Calculated properties

BaBi2O5 (Cmcm) was studied in r2SCAN with spin–orbit coupling (remark: The undoped crystal's own electrons and holes change the coefficient by 10 μV/K or more up to 10²⁰ per cm³ at 300 K, up to 10²¹ at 600 K and up to 10²¹ at 900 K, and the second set's often at heavier doping and lower temperature too. Those values, of which some even have their sign reversed, hang on the overlap, and on giving electrons and holes the same relaxation time. r2SCAN can close a real gap. HSE06 gives these bands no gap), where its ratio of a-axis electrical conductivity to relaxation time at 300 K without doping equals 1.6 ×10¹⁸ per Ω m s, its ratio of a-axis electrical conductivity to relaxation time at 600 K without doping equals 4.4 ×10¹⁸ per Ω m s, its ratio of a-axis electrical conductivity to relaxation time at 900 K without doping equals 9.3 ×10¹⁸ per Ω m s, its σ$_{bb}$/τ at zero doping and T = 300 K equals 3.2 ×10¹⁸ per Ω m s, its σ$_{bb}$/τ at zero doping and T = 600 K equals 5.4 ×10¹⁸ per Ω m s and its σ$_{bb}$/τ at zero doping and T = 900 K equals 7.4 ×10¹⁸ per Ω m s.

rhombohedral La$_{2}$Ru$_{3}$Ge (R$\bar{3}$m) was studied in r2SCAN, where its absolute value of eQV_zz/h at the ruthenium nucleus equals 90.5 MHz, its position of the highest-frequency peak in the ruthenium NQR spectrum equals 24.9 MHz, its V$_{zz}$ at the Ge nucleus equals -6.85 ×10²¹ V/m², its asymmetry parameter η of the Ge EFG tensor equals 0.00, its absolute value of eQV_zz/h at the germanium nucleus equals 32.5 MHz and its position of the highest-frequency peak in the germanium NQR spectrum equals 5.41 MHz.

orthorhombic CaCoSn$_{2}$ (Cmcm) was studied in r2SCAN, where its worst-axis ρ$_{0λ}$ equals 69.1 ×10⁻¹⁶ Ω m².

orthorhombic Mn$_{3}$B$_{4}$ (Immm) was studied in r2SCAN, where its volume per atom equals 8.1 Å^3/atom. In the lab, it shows a volume of 8.24 Å³/atom (diffraction).